{"formula": "Ca2Hf3ZrIr4 intermetallic", "sg": "C222, no. 21", "xc": "r2SCAN+SOC", "volume per atom [Å³/atom]": 22}
{"formula": "wolframite InTaO4", "sg": "P2/c", "xc": "vdW-DF3-opt2", "volume per atom [Å³/atom]": 12, "lab value": "volume = 11.98 Å³/atom (diffraction)"}
{"formula": "NS2Sc4", "sg": "Cmmm, no. 65", "xc": "r²SCAN", "volume per atom [Å³/atom]": 18}
{"formula": "AsCsLa8O9Si3Zn4", "sg": "P2_1/m, no. 11", "xc": "r²SCAN", "volume per atom [Å³/atom]": 20}